Computed values

Mg2ZnSn (P4/mmm) was studied in r2SCAN meta-GGA, where its shortest Mg–Sn distance equals 3.04 angstrom and its shortest Mg–Zn distance equals 3.04 angstrom. Within PET-MAD-S 1.6 (machine-learned potential), BaHgSe2 (Amm2) (uniaxial strain ε = -1% along [100]) is found to have a mean atomic volume of 31.9 Å³ per atom. In the lab, unstrained BaHgSe2 (Pmc21) shows a volume of 30.76 Å³/atom (153 K, diffraction). P_i in enargite-type Cu3PSe4 was studied in the study of a defect (r2SCAN, against HSE06's band edges), where its defect formation energy E_f (EF at midgap, most favorable chemical potentials) equals 1.55 eV and its ΔEf of the interstitial (EF at mid-gap, μ of the pure element) equals 1.44 eV. ErIrGe (Pnma) was studied in r2SCAN meta-GGA, where its mean energy for a set of vacant lattice sites equals 2.01 eV. Within r2SCAN+rVV10, Ba2RuIrGe2 (P-4m2) is found to have a L* (CIELAB colour) of 66, a CIELAB red-green coordinate a* of 2, a b* of -4 and a metric chroma C*ab of 4. La2RhIn8 (P4/mmm) was studied in r2SCAN meta-GGA, where its superconducting transition temperature for μ* = 0.10 equals 0.21 K and its superconducting transition temperature for μ* = 0.16 equals 0.00 K. MgIn2GeO6 (R3) was studied in r2SCAN+U, where its calculated lowest direct bandgap equals 2.80 eV. MgCoPdO4 (Imma) was studied in r2SCAN+U, where its mh* (∥ a) equals 0.77 m₀ and its b-axis hole effective mass equals 21 m₀. Within r2SCAN meta-GGA, ZrO2 (Pnma) is found to have a calculated lowest direct bandgap of 4.41 eV. When ZrO2 (monoclinic, P21/c) is measured, the smallest direct gap is 5.3 eV (electron energy loss spectroscopy). LaNiPdSnSb (P4/nmm) was studied in r2SCAN meta-GGA, where its ⟨V_Bader⟩(La) equals 22.5 Å^3, its ⟨V_Bader⟩(Ni) equals 16.5 Å^3, its ⟨V_Bader⟩(Pd) equals 20.1 Å^3, its ⟨V_Bader⟩(Sn) equals 22.7 Å^3 and its ⟨V_Bader⟩(Sb) equals 24.3 Å^3. Within MS-PBEl, YZn2Al (P6_3/mmc) is found to have an electronic DOS in a window of about ±0.2 eV centered on the Fermi energy of 0.231 states/eV per atom. Within vdW-DF3-opt2, γ-TiAl (P4/mmm) is found to have a net magnetization of 0.00 μ_B/atom. Within r2SCAN meta-GGA, Sr2Ca2Zn3Si5 (P-6m2) is found to have a wavelength at the reflectance minimum of 420 nm and a reflectance at the dip of 40 %. Within r2SCAN meta-GGA, Fr2AmF8 (I4/mmm) is found to have an electron effective mass in the ab plane of 19 m₀ and an electron m* (∥ c) of 16 m₀. ScTi2AuN (P4/mmm) was studied in r2SCAN meta-GGA, where its N(EF) equals 0.28 per eV per atom. Within HSE06 hybrid DFT, 1T-MnSe2 (P-3m1) (+2.25% biaxial strain in the (0001) plane) is found to have an electronic DOS in a window of about ±0.2 eV centered on the Fermi energy of 0.242 states/eV per atom, a spin polarisation of the electronic states near the Fermi level of 84.78 % and a largest atomic spin magnetic moment of 3.856 Bohr magnetons. Measurements on unstrained MnSe2 (pyrite, Pa-3) find an ordered moment of 5 μB (for Mn). Ca4IrPd (C2/c) was studied in r2SCAN meta-GGA, where its interband contribution to ε2 at 0.5 eV equals 54, its interband contribution to ε2 at 0.75 eV equals 43, its interband contribution to ε2 at 1 eV equals 31, its interband contribution to ε2 at 1.25 eV equals 21, its interband contribution to ε2 at 1.5 eV equals 16 and its interband contribution to ε2 at 2 eV equals 11. Ca2NbWO6 (P2_1/c) (T = 300 K) was studied in r2SCAN+U, where its lattice thermal conductivity κL of an individual 100 nm crystallite along the a axis equals 3.9 W m-1 K-1, its grain-interior phonon thermal conductivity parallel to b at 100 nm grain size equals 3.8 W m-1 K-1 and its single-grain lattice thermal conductivity κl (c axis, 100 nm grain) equals 3.8 W m-1 K-1. γ-Ca2SiO4 (Pnma) was studied in r2SCAN meta-GGA, where its mass per unit volume equals 2.98 g/cm^3, its E_hull (compound itself excluded from the hull) equals -24 meV/atom and its cohesive energy (E_coh) equals 6.20 eV/atom. Experiment gives it a density of 2.938 g/cm³ (γ (lime olivine), 298 K). YMg4Ag (P-62m) was studied in r2SCAN meta-GGA, where its yttrium electric field gradient (Vzz) equals 1.97 ×10²¹ V/m² and its asymmetry parameter of the electric field gradient at Y equals 0.10. Within r2SCAN+rVV10, Zr2SeS3 (C2/m) is found to have a 1L electron affinity of 5.22 eV, a layer thickness d (between outermost atomic centres) of 3.30 angstrom, a strain ε of the layer when freed from the bulk of 0.0 %, a bulk interlayer spacing of 6.11 angstrom and a minimum interlayer atom–atom distance of 3.72 angstrom. Within r2SCAN+rVV10, Ba2BiMnS5 (Cmc2_1) (T = 300 K) is found to have a median group speed of heat-carrying modes in the direction of best heat conduction of 1.5 km/s and a median lifetime of phonons carrying heat along the best-conducting direction of 6.4 ps. Within r2SCAN+rVV10, Bi2ThO4I2 (I4/mmm) is found to have a mean atomic volume of 21.2 Å³ per atom. Within r2SCAN meta-GGA, Sc2RhGe2 (P4/mbm) is found to have a modulus of elasticity in shear of 58.9 GPa, a Young's modulus E of 153 GPa, a lateral contraction ratio ν of 0.30, a mass per unit volume of 6.46 g/cm^3 and a K of 127 GPa.